{"formula": "KAg2Br3", "sg": "#59", "xc": "DFT-HSE06", "computed energy band gap [eV]": 2.91}
{"formula": "Ba8P5At", "sg": "#82", "xc": "r²SCAN+rVV10", "computed energy band gap [eV]": 1.39}
{"formula": "BaZnGa2Ge", "sg": "#119", "xc": "BLYP", "computed energy band gap [eV]": 0.00}
{"formula": "InGaS3", "sg": "#9", "xc": "DFT-HSE06", "computed energy band gap [eV]": 2.38, "observed": "InGaS3 (P61): band gap 2.73 eV (imaging spectroscopic ellipsometry)"}
{"formula": "FeCoPtPd", "sg": "#47", "xc": "PBEsol+SOC", "computed energy band gap [eV]": 0.00}
{"formula": "ReSTe", "sg": "#216", "case": "+2% (111) biaxial strain", "xc": "revM06", "remark": "doubtful: the step to a band edge, which was taken from another method's bands, may not hold here", "computed energy band gap [eV]": 1.53}
{"formula": "TbErAc2O6", "sg": "P21/c", "xc": "DFT-HSE06", "remark": "4f levels left out", "computed energy band gap [eV]": 5.78}
{"formula": "SiCl3", "sg": "R-3", "case": "-1.6% biaxial strain in the (0001) plane", "xc": "optB88-vdW", "computed energy band gap [eV]": 4.89}